## Ta₂TiSiC₄ (P3m1), ordered P3m1 structure with 10% unlike-atom pairs
MACE-MPA-0 (machine-learned potential) results
formation energy from the elements: -0.08 eV atom⁻¹

## TiTaCo2 (P4/mmm), (110) surface, 6.0 Å film
DFT-r2SCAN results
average nearest-neighbor distance: 2.495 Å
vertical distance between the film's topmost and bottommost nuclei: 4.317 Å
shortest nearest-neighbor distance: 2.414 Å

## hexagonal La(0001)/hexagonal BN(0001) junction
r2SCAN+rVV10 results
closest atomic contact across the interface: 2.87 Å
interface dipole potential step ΔV: 0.941 eV

## Ti₅TaAl₄ (P4/mmm)
DFT-r2SCAN results
bare Drude plasma energy: 2.86 eV
minimum unscreened plasma energy over polarizations: 1.01 eV
lowest plasmon energy: 17.48 eV
localised surface plasmon Q factor (−ε_1/ε_2) for 633 nm light: 0.07
total solar absorptance of an opaque surface: 42 %
daylight transmittance of a 10 nm film: 21 %

## Ca₂V(HPO₄)₂(PO₄)·H₂O (C2/c)
r2SCAN+U results
remark: without LO-TO splitting
highest-frequency Γ mode without LO–TO splitting: 3601 cm-1

## TiSi₂(001) (Fddd)/PbF₂(111) junction
r2SCAN+rVV10 results
closest atomic contact across the interface: 1.78 Å
interface dipole potential step ΔV: 0.28 eV

## CaScPt₂Ga (I-4m2)
DFT-r2SCAN results
bare Drude plasma energy: 4.17 eV
lowest plasmon energy: 13.13 eV
total solar absorptance of an opaque surface: 47 %
daylight transmittance of a 10 nm film: 39 %
width of the hyperbolic frequency range: 0.00 eV
mean interband ε″ (800–2500 nm): 24

## Ti₂N(110) (anti-rutile structure)–Ca(111) interface
r2SCAN+rVV10 results
work of separation: 1.83 J/m2
work of adhesion (capped at twice the metal surface energy): 1.12 J/m2
angle of contact: 0 °
interface spacing: 2.08 Å

## Ca₃Y (R-3m)
DFT-r2SCAN results
number of electrons outside the atoms per formula unit: 0.13

## AgCuIn2Sn2S8 (Imm2), at 300 K
DFT-r2SCAN results
lattice contribution to the thermal conductivity along a within one grain of size 100 nm: 1.1 W/(m K)
b-axis lattice thermal conductivity of a single 100 nm grain: 0.86 W/(m K)
c-axis κ_ph within one 100 nm crystallite: 1.0 W/(m K)

## C₁₂H₂₀CoN₁₀O₆ (P-1)
r2SCAN+rVV10 results
nearest-neighbour bond length d(O–H): 0.98 Å
nearest-neighbour bond length d(C–H): 1.08 Å
smallest nitrogen–nitrogen separation d_min: 1.31 Å
nearest-neighbour bond length d(C–N): 1.34 Å
smallest carbon–carbon separation d_min: 1.38 Å
nearest-neighbour bond length d(Co–O): 2.06 Å

## polar orthorhombic ZrO₂
DFT-r2SCAN results
bulk modulus B_0: 205 GPa
experiment: ZrO2 (phase not stated): bulk modulus = 212 GPa

## ScHfN2 (P4/mmm)
DFT-r2SCAN results
plasma energy: 6.78 eV
RMS Fermi velocity: 9.81 ×10⁵ m/s
ρλ: 10.8 ×10⁻¹⁶ Ω m²
lowest plasma frequency ω_p: 6.71 eV
maximum Drude plasma frequency: 6.81 eV
ρ_0λ along the best axis: 10.7 ×10⁻¹⁶ Ω m²

## Ag₄Au₃In (Immm)
DFT-r2SCAN results
Fermi-level density of states g(E_F) in the presence of SOC: 0.25 per eV per atom

## ZnMoTeO₆ (P2₁2₁2)
a hybrid's calculation of manganese's light (HSE06 ΔSCF on r2SCAN+U's structure, scaled to measurement) results
Mn²⁺ emission energy: 1.881 eV

## Am(IO3)3 (P21/c)
DFT-r2SCAN results
volume per atom: 16.1 Å³ per atom
experiment: volume = 15.85 Å³/atom (293 K, diffraction)

## HfTaCN (R-3m)
DFT-r2SCAN results
volume per atom: 11.4 Å³ per atom

## C16H19NO (P-1)
r2SCAN + spin-orbit coupling results
hole-band spin splitting: 0.00 meV
α (VB spin splitting): 0.00 eV Å
spin splitting Δ_CB: 0.00 meV
coefficient α of the linear-in-k spin splitting in the conduction band: 0.00 eV Å

## YLuTa₂S₈ (P2/m), 1:1 superlattice
vdW-DF-cx results
remark: doubtful: it includes the strain energy of another functional's geometry
formation energy from the elements: -1.57 eV atom⁻¹

## SrZn₂As₂(0001) on a ZrS₂(0001) substrate
r2SCAN+rVV10 with HSE06 band edges results
ΔE_v (SrZn₂As₂ relative to ZrS₂): 1.46 eV
ΔE_c (SrZn₂As₂ relative to ZrS₂): 0.88 eV

## full-Heusler TaFe₂Al, under biaxial strain of +0.8% in the (110) plane
HSE12s results
calculated band gap E_g: 1.75 eV

## RbK₂YI₆ (R-3)
DFT-PBEsol results
mean clamped-ion dielectric constant: 3.183
isotropically averaged refractive index n(λ → ∞): 1.784
linear birefringence (e-ray index minus o-ray index): 0.049

## Ba₂IrSi (R3m)
r2SCAN+rVV10 results
ε_2^inter(3 eV): 4.9
ε_2^inter(5 eV): 3.5

## Pd₈Ga₂Al (C2/m)
DFT-r2SCAN results
reflectance (λ = 450 nm): 53 %
reflectance (λ = 550 nm): 57 %
reflectance (λ = 633 nm): 60 %
reflectance (λ = 650 nm): 60 %

## Nd3Bi7 (Immm)
r2SCAN+rVV10 results
Fermi-level density of states g(E_F) in the presence of SOC: 0.46 per eV per atom

## TiRu(111) on top of La₂TiO₅(001)
r2SCAN+rVV10 with HSE06 band edges results
remark: this method failed a lab check: a barrier's change between two metals on one substrate
n-type Schottky barrier height: 1.21 eV
p-type Schottky barrier height: 3.89 eV

## K₂V₂O₅ (C2/m)
r2SCAN+U results
distance to the convex hull: 18 meV atom⁻¹
calculated density: 3.23 g/cc

## m-Li₂ZrO₃
DFT-r2SCAN results
dimensionless Fröhlich coupling strength for electrons: 2.87
polaron binding energy for electrons: 229 meV
electron polaron mass: 1.5 m_e
average ħω_LO: 78 meV

## Mg₂ScSn₃, (100) slab, ~9 Å thick ({110} of the parent tetragonal lattice)
DFT (LDA) results
mean density of states in a window of roughly ±0.2 eV centred on E_F: 0.562 states/eV per atom

## Ca7SnGe8F48 (R3)
DFT-r2SCAN results
calculated density: 3.42 g/cc
formation energy with respect to competing phases: 5 meV atom⁻¹
cohesive energy: 4.63 eV atom⁻¹

## NaIn₂I₃ (Immm)
r2SCAN+rVV10 results
m_e*: 0.42 m_e

## P213 CoSi(110) on I-42m Cu2ZnGeS4(110)
r2SCAN+rVV10 results
remark: this method failed a lab check: work of separation
work of separation: 1.15 J/m2